{"compound": "MoB", "space_group": "I41/amd", "expt.": "Young's modulus 345 GPa (α, 298 K), density 8.65 g/cm³ (α), bulk modulus 311 GPa (powder, angle-dispersive X-ray diffraction in a diamond anvil cell)", "method": "r²SCAN", "shear modulus [GPa]": 217, "Young's modulus [GPa]": 533, "Poisson ratio": 0.23, "density [g/cm³]": 8.61, "hydrostatic bulk modulus [GPa]": 326, "universal anisotropy index": 0.06}
{"compound": "orthorhombic HfTi2C3", "space_group": "Immm, no. 71", "system": "double counting: fixed, bands: pbesol, kelvin: 600", "method": "PBEsol+DMFT at 600 K with a fixed double counting", "magnetic ions' share of the states at the poorer edge of the gap by DMFT, taken as 0 if there is no gap or a wide band sets it [%]": 0.00}
{"compound": "monoclinic K3BiCd2O6", "space_group": "C2/m, no. 12", "method": "HSE", "theoretical least direct gap [eV]": 2.68, "theoretical band gap with spin-orbit coupling [eV]": 2.57, "theoretical least direct gap with spin-orbit coupling [eV]": 2.70}
{"compound": "monoclinic Ge2Bi2Te3Se3", "space_group": "Cm, no. 8", "method": "r2SCAN+D3(BJ)", "formation energy [eV per atom]": -0.28}
{"compound": "Ca6AlN5", "space_group": "P63/mcm", "method": "r²SCAN", "electron Frohlich coupling": 1.25, "electron polaron binding [meV]": 71, "electron polaron mass [m_e]": 0.48, "hole Frohlich coupling": 2.91, "hole polaron binding [meV]": 171, "hole polaron mass [m_e]": 3.7}
{"compound": "monoclinic CuGaOS", "space_group": "P21/c, no. 14", "method": "r2SCAN + spin-orbit coupling", "remark": "The undoped crystal's own electrons and holes change the coefficient by 10 μV/K or more up to 10¹⁹ per cm³ at 600 K and up to 10²⁰ at 900 K, and the second set's often at heavier doping and lower temperature too. Those values, of which some even have their sign reversed, hang on the gap, and on giving electrons and holes the same relaxation time. r2SCAN usually makes a gap too narrow. HSE06 gives these bands a gap of 1.33 eV", "undoped Seebeck coefficient with scattering by density of states (300 K) [μV/K]": -664, "undoped Seebeck coefficient with scattering by density of states (600 K) [μV/K]": -309, "undoped Seebeck coefficient with scattering by density of states (900 K) [μV/K]": -202}
{"compound": "monoclinic Bi2OS2", "space_group": "C2/m, no. 12", "system": "2D sheet, 1-layer-thick film", "method": "rVV10", "surface ionization energy [eV]": 5.46}
{"compound": "orthorhombic SrZn", "space_group": "Cmcm, no. 63", "system": "keeping the SrAl lattice", "method": "HSE", "theoretical band gap [eV]": 0.00}
{"compound": "monoclinic K2Ce2NpS6", "space_group": "C2/m, no. 12", "method": "r2SCAN+rVV10", "effective density of valence states at 300 K [per cm³]": 8.4e+20, "distance to the next valence band of its spin [eV]": 0.00, "distance to the valence top of the other spin [eV]": 1.96}
{"compound": "monoclinic CaLu2O4", "space_group": "P2/m, no. 10", "method": "HSE", "static dielectric constant": 16.7}
{"compound": "orthorhombic Rh5Ga2As", "space_group": "Pbam, no. 55", "system": "(201) slab", "method": "the study of adsorption in HSE06+D4 (starting from r2SCAN's structures)", "adsorption energy of H by HSE06+D4 [eV]": -0.91, "adsorption energy of CO by HSE06+D4 [eV]": -2.32, "adsorption energy of H less that of CO by HSE06+D4 [eV]": 1.41}
{"compound": "Hf7TiC8", "space_group": "R-3m", "system": "Zr substituting for Hf (site 2 of 4), 1 in 21", "method": "GGA-PBEsol", "density of states within about 0.4 eV of the Fermi level [states/eV per atom]": 0.154}
{"compound": "La3CuSnSe7", "space_group": "P63", "system": "+2.4% biaxial strain in the (0001) plane", "method": "r²SCAN", "energy relative to the unstrained cell [meV/atom]": 7.191, "mean in-plane stress, positive in tension [GPa]": 1.838}
{"compound": "Cu2MnSb", "space_group": "P4/mmm", "method": "r²SCAN", "sizes of spin moments (with spin-orbit coupling, Mn) [μB]": 3.87}
{"compound": "tetragonal gallium arsenide (GaAs)", "space_group": "P42/mnm, no. 136", "method": "r2SCAN+rVV10 shifted to the HSE06 gap", "theoretical onset above band gap [eV]": 0.21, "onset of direct absorption at 10 per μm [eV]": 2.76, "direct absorption at 589 nm [per μm]": 5.3, "efficiency of an ideal solar cell 0.5 μm thick by direct absorption [%]": 25.8}
{"compound": "Li3Pa2PuSe6", "space_group": "C2/m", "method": "r²SCAN", "electron density of states mass [m_e]": 4.8, "effective density of conduction states at 300 K [per cm³]": 2.6e+20, "distance to the next conduction band of its spin [eV]": 0.00, "hole mass [m_e]": 3.2, "hole density of states mass [m_e]": 6.1, "effective density of valence states at 300 K [per cm³]": 3.8e+20}